Simulation summary

We ran HSE06+D3 on a free-standing 2D crystal of monoclinic Sb2SeTe2 [P21/m] (thickness of 3 layers) and found that its calculated smallest direct gap is 0.715 eV. When bulk Sb2SeTe2 (R-3m) is measured, the band gap is 0.34 eV (296 K, optical transmission). When α-rhombohedral B (under biaxial strain of -1.2% in the (0001) plane) is calculated with DFT (LDA), the calculated smallest direct gap is 1.480 eV. When B (amorphous) is measured, the smallest direct gap is 1.38 eV (film, from spectral dependence of imaginary permittivity, optical constants). We ran HISS on monoclinic Ag3PS2Te2 [C2] and found that its calculated smallest direct gap is 2.045 eV and its hole mass (harmonic mean over directions) is 0.751 m_e. When monoclinic LiH4PCO3 [P21/c] (+1.2% [010] uniaxial strain) is calculated with r2SCAN+D3(BJ), the calculated smallest direct gap is 6.698 eV. We ran hybrid DFT (HSE06) on tetragonal Na4OCl2 [I4/mmm] and found that its calculated smallest direct gap is 3.476 eV. We ran DFT (LDA) on orthorhombic Rb2PtSe2 [Immm] (under biaxial strain of +2.4% in the (100) plane) and found that its calculated smallest direct gap is 1.377 eV. When C6Cl4S4 [P21/c] (+2.4% uniaxial strain along [001], other dimensions held) is calculated with SOGGA, the calculated smallest direct gap is 0.975 eV. When monoclinic Au2HgSiSSe3 [Cm] is calculated with DFT (r2SCAN), the calculated smallest direct gap is 0.817 eV. We ran DFT (r2SCAN) on tetragonal Ba4SSe3 [P4/mmm] and found that its calculated smallest direct gap is 2.370 eV. We ran GW (G₀W₀@HSE06) on SOD-MgO and found that its calculated smallest direct gap is 5.918 eV. Experiment gives MgO (Fm-3m) a band gap of 7.77 eV. We ran DFT-PBEsol on tetragonal Ba4SbTe2F [I4/mmm] and found that its calculated smallest direct gap is 0.378 eV. We ran r2SCAN0 on monoclinic ZnCdSn2P2As2 [C2] and found that its calculated smallest direct gap is 1.667 eV. We ran r2SCAN0 on trigonal Lu5YO9 [P31m] (cell parameters taken from La5YO9) and found that its calculated smallest direct gap is 5.633 eV. We ran hybrid DFT (HSE06) on trigonal CoAg3C6N6 [P-31m] and found that its calculated smallest direct gap is 4.934 eV. We ran HSE06+D3 on C8H2Cl4O4 [C2/m] (at 4.5 GPa) and found that its calculated smallest direct gap is 4.302 eV. We ran DFT (LDA) on rhombohedral AsAt3 [R-3] and found that its calculated smallest direct gap is 1.680 eV. When Al3P2As [P3m1] (+0.75% uniaxial strain along [1-100]) is calculated with r2SCANh, the calculated smallest direct gap is 3.403 eV. We ran hybrid DFT (HSE06) on monoclinic ZnV2O6 [C2] (-2% [100] uniaxial strain) and found that its calculated smallest direct gap is 4.086 eV. Experimentally, unstrained ZnV2O6 (C2/m) has a smallest direct gap of 2.6 eV (powder, diffuse reflectance). We ran HISS on the (010) surface of orthorhombic PtGeTe [Pca21] (12.6 Å slab) and found that its calculated smallest direct gap is 0.829 eV.